Computed values

compound & symmetry & experiment & method & result \\
\hline
Ag1 Cs5 Sn4 & I-4m2 & - & GGA-PBE & average volume per atom 64.3 Å³/atom \\
Au1 Lu1 Se2 & C2/m & - & r²SCAN+rVV10 & density 8.44 g/cm³; cohesive energy (E_coh) 4.66 eV atom⁻¹ \\
C3 Ge1 O8 & C2 & - & MACE-MPA-0+D3(BJ) (machine-learned potential) & Hill-averaged shear modulus GH 72.50 GPa; VRH Young's modulus 168.3 GPa; Voigt-Reuss-Hill Poisson ratio ν_VRH 0.161; longitudinal sound speed in the polycrystalline material 7.081 km/s; polycrystalline transverse sound velocity 4.502 km/s; Debye temperature from elastic constants 704.5 K \\
B1 Br1 N2 Sr2 & R-3m & - & optB86b-vdW & net magnetization 0.00 Bohr magnetons per atom \\
O19 P8 & Pm & - & r²SCAN+rVV10 & density 2.94 g/cm³; signed distance to the hull of all other phases (positive above) 7 meV atom⁻¹; cohesive energy (E_coh) 5.18 eV atom⁻¹ \\
18R-ZnS & R3m & ZnS (8-layer polytype, P63mc): volume = 19.71 Å³/atom (diffraction) & Stillinger-Weber (force field) & average volume per atom 19.7 Å³/atom \\
Br4 Na1 Y1 & I41/a & - & optB86b-vdW & formation enthalpy -1.74 eV atom⁻¹ \\
C1 I2 Sc2 & R-3m & - & r²SCAN+rVV10 & me* 0.78 m_e \\